{"formula": "monoclinic HfO2", "case": "diffusion of the S_O-V_O complex, q=0", "xc": "hybrid DFT (HSE06)", "2D migration barrier in the (1 0 0) plane [eV]": 3.11}
{"formula": "Fe5Si2B", "sg": "I4/mcm", "xc": "PBEsol+DMFT at 600 K with a fixed double counting", "relative DMFT spectral weight of the magnetic ions at the poorer gap edge (taken as 0 for no gap or a gap set by a wide band) [%]": 0.00}
{"formula": "AlGaAs (25% Al)–InGaP (50% In) heterointerface (substrate: GaAs(001))", "xc": "HSE06 + spin-orbit coupling", "Ec(second layer) - Ec(first layer) [eV]": -0.013, "Ev(first layer) - Ev(second layer) [eV]": 0.329, "calculated bandgap of the first layer [eV]": 1.623, "calculated bandgap of the second layer [eV]": 1.940}
{"formula": "Au4 Bi5 Ga1", "sg": "C2/m, monoclinic", "xc": "r2SCAN+rVV10", "reflectance (λ = 450 nm) [%]": 67, "reflectance (λ = 550 nm) [%]": 71, "reflectance (λ = 633 nm) [%]": 73, "reflectance (λ = 650 nm) [%]": 73}
{"formula": "LaNi4As3", "sg": "P4/mmm", "xc": "DFT (r2SCAN)", "distance between the nearest nickel and arsenic atoms [angstrom]": 2.34, "distance between the nearest lanthanum and arsenic atoms [angstrom]": 3.19}
{"formula": "N3 Nb2 V1", "sg": "P-6m2, hexagonal", "case": "double counting: following, bands: r2scan, kelvin: 600", "xc": "r2SCAN+DMFT at 600 K", "relative DMFT spectral weight of the magnetic ions at the poorer gap edge (taken as 0 for no gap or a gap set by a wide band) [%]": 0.00}
{"formula": "CuGa4", "sg": "Cmmm", "xc": "DFT (r2SCAN)", "CIELAB lightness": 91, "a* value": 0.00, "b*": -2, "C*": 2}
{"formula": "Ce1 Li2 Rb2 S4", "sg": "C2/m, monoclinic", "xc": "hybrid DFT (HSE06)", "calculated VBM–CBM gap [eV]": 2.21}
{"formula": "diopside (CaMgSi2O6)", "xc": "SCAN", "a-axis lattice constant [angstrom]": 9.727, "unit-cell parameter b [angstrom]": 8.875, "c-axis length [angstrom]": 5.245, "beta [°]": 106.02, "expt.": "a = 9.743, b = 8.923, c = 5.251 Å (on the paper's own axes)"}
{"formula": "Be1 Cr1 La3 S7", "sg": "P6_3, hexagonal", "case": "at 300 K", "xc": "DFT (r2SCAN)", "lattice thermal conductivity along the a axis within a single 100 nm grain [W m⁻¹ K⁻¹]": 1.2, "b-axis κph within one 100 nm crystallite [W m⁻¹ K⁻¹]": 1.2, "grain-interior phonon thermal conductivity parallel to c at 100 nm grain size [W m⁻¹ K⁻¹]": 2.5}
{"formula": "Cu3 P5 Sr6", "sg": "P4_2mc, tetragonal", "xc": "r2SCAN+rVV10", "distance to the convex hull [meV per atom]": 123, "E_coh per atom [eV per atom]": 3.94, "D_calc [g/cm3]": 3.57}
{"formula": "Cd1 Cs1 Lu1 Te3", "sg": "Cmcm, orthorhombic", "xc": "r2SCAN+rVV10", "band gap pressure coefficient [meV/GPa]": -83.6, "calculated change in band gap per unit volumetric strain [eV]": 1.80, "calculated volume deformation potential of the minimum direct band gap [eV]": 0.91, "bulk modulus (K) [GPa]": 21.6}
{"formula": "Ag1 Cu1", "sg": "R-3m, rhombohedral", "case": "-0.75% uniaxial strain along [0001]", "xc": "DFT (PBEsol)", "density of states within about 0.2 eV of the Fermi energy [states/eV per atom]": 0.286, "mean carrier speed at the Fermi energy [10⁵ m/s]": 12.13, "E_strain [meV per atom]": 0.504, "applied uniaxial stress (σ > 0 for tension) [GPa]": -1.357}
{"formula": "Ag1 As1 S1", "sg": "Pnma, orthorhombic", "case": "(010) slab, top layer a half-occupied layer of Ag1 As1 S1, then Ag1 As1 S1", "xc": "DFT (r2SCAN)", "average surface stress (fxx + fyy)/2 (positive in tension) [N/m]": 0.5}
{"formula": "C2 Ga1 P1 Ti4", "sg": "P-6m2, hexagonal", "xc": "DFT (r2SCAN)", "K0 [GPa]": 165}
{"formula": "Li1 O6 Ru1 Sr3", "sg": "R-3c, rhombohedral", "case": "at 300 K", "xc": "DFT (r2SCAN)", "frequency ω at which the normalized cumulative κL reaches 50% [cm⁻¹]": 57, "frequency ω at which the normalized cumulative κL reaches 90% [cm⁻¹]": 167}
{"formula": "Al1 K2 Rb1 Sb2", "sg": "Ibam, orthorhombic", "xc": "r2SCAN+rVV10", "conduction-band density-of-states effective mass [m₀]": 0.21, "300 K effective density of conduction-band states NC [cm⁻³]": 2.3e+18, "energy of the next conduction band above the lowest one [eV]": 0.70, "hole effective mass [m₀]": 1.0, "hole density-of-states effective mass [m₀]": 2.4, "Nv at 300 K [cm⁻³]": 9.1e+19}
{"formula": "Bi3 Na1 O10 P2", "sg": "P1, triclinic", "xc": "r2SCAN shifted to the HSE06 gap", "refractive index at 589 nm at 53° to the c axis": 1.98, "real part of the refractive index at 589 nm with the electric field 34° off the b axis": 1.99, "n(589 nm) nearly ⊥ bc": 2.04}
{"formula": "Li6 O13 Si3 Zn4", "sg": "P6_3, hexagonal", "case": "(12-30) slab", "xc": "DFT (r2SCAN)", "surface energy σ [J/m²]": 0.95}
{"formula": "Cd3 S8 Zn5", "sg": "P3m1, trigonal", "xc": "DFT (PBEsol)", "lowest optical-branch frequency at the BZ center (negative for an imaginary mode) [cm⁻¹]": 24.32}
{"formula": "Al1 Ga3", "sg": "Imm2, orthorhombic", "xc": "DFT (r2SCAN)", "(ρλ)_max (worst transport axis) [×10⁻¹⁶ Ω m²]": 5.99}
{"formula": "SrAl2Si2", "sg": "Pnma", "xc": "DFT (r2SCAN)", "C11 [GPa]": 94.8, "C12 [GPa]": 37.0, "C13 [GPa]": 47.6, "C22 [GPa]": 131, "C23 [GPa]": 30.2, "C33 [GPa]": 133}
{"formula": "S3 Se1 Zn4", "sg": "P-43m, cubic", "case": "self-trapped hole", "xc": "DFT (r2SCAN)", "remark": "no self-trapped carrier was found", "E_trap [eV]": 0.00}
{"formula": "Fm-3m Au(111)/Pm-3m CsBr(110)", "xc": "r2SCAN+rVV10", "closest atomic contact across the interface [angstrom]": 3.15, "potential step due to the interface dipole [eV]": 1.39}